As measured, CrO2 (P42/mnm) has a volume of 9.50 Å³/atom (diffraction). rutile CrO2 [P4_2/mnm, #136] was studied in r²SCAN+U, where its average volume per atom equals 9.5 Å³/atom.
Measurements on Cr3Ir (Pm-3n) find a volume of 12.71 Å³/atom (diffraction). A15 Cr3Ir was studied in r²SCAN+rVV10, where its average volume per atom equals 12.9 Å³/atom.
Fe2NiB [I-4] was studied in DFT (r2SCAN), where its average volume per atom equals 9.7 Å³/atom.
Within vdW-DF2, Heusler Co2TiAl [Fm-3m] is found to have an average volume per atom of 13.0 Å³/atom.
Within DFT (r2SCAN), NiCuZn2 [P4/mmm, #123] is found to have an average volume per atom of 12.0 Å³/atom.
TeBiCl [Cmc21] was studied in rVV10, where its average volume per atom equals 33.6 Å³/atom.
As measured, unstrained Y2In (P63/mmc) has a volume of 28.26 Å³/atom (diffraction). Y2In [P63/mmc] (+2.4% uniaxial strain along [1-100]) was studied in r²SCAN+SOC, where its average volume per atom equals 28.6 Å³/atom.
In2Al2P3As [Fmm2, #42] was studied in DFT (PBEsol), where its average volume per atom equals 23.3 Å³/atom.
Experiment gives BPO4 (I-4) at ambient pressure a volume of 10.38 Å³/atom (diffraction). cristobalite-type BPO4 [I-4, #82] (at p = 8 GPa) was studied in vdW-DF3-opt1, where its average volume per atom equals 9.3 Å³/atom.
Within DFT (r2SCAN), V2CrCoIr2Al2 [P-4m2, #115] is found to have an average volume per atom of 13.1 Å³/atom.
InGa2AlSb4 [P-42m, #111] was studied in DFT (r2SCAN), where its average volume per atom equals 30.5 Å³/atom.
MgCdSn2P2As2 [P1, #1] (uniaxially strained by +1.5% along [100]) was studied in DFT (r2SCAN), where its average volume per atom equals 26.7 Å³/atom.